rock-salt SrPo: calculated and measured properties

Volume. In the lab it is 39.23 Å³/atom (diffraction). Calculations give 39.78 Å³/atom with MS2, 39.28 Å³/atom with AFQMC on the volume (with the RPA's size correction), 40.1 Å³/atom with HSE, 39.5 Å³/atom with r²SCAN+rVV10, 38.82 Å³/atom with HSEsol, 39.62 Å³/atom with r²SCAN+D3(BJ)-ATM, 38.91 Å³/atom with PBEsol+SOC, 37.59 Å³/atom with HSE06+D3, 40.31 Å³/atom with r²SCAN, 40.34 Å³/atom with r²SCAN+SOC, 40.68 Å³/atom with GGA-PBE, 39.62 Å³/atom with PET-MAD-S 1.6 (machine-learned potential), 38.6 Å³/atom with GGA-PBEsol and 40.4 Å³/atom with rSCAN.

Density. Measurements give 6.3 g/cm³ (halite type). Calculations give 6.34 g/cm³ with HSEsol, 6.11 g/cm³ with r²SCAN, 6.05 g/cm³ with GGA-PBE, 6.13 g/cm³ with HSE, 6.55 g/cm³ with HSE06+D3 and 6.23 g/cm³ with r²SCAN+rVV10.

Lattice constant a. Measurements give 6.796 Å (NaCl type, 298 K). Calculations give 6.857 Å with r²SCAN and 6.846 Å with HSE.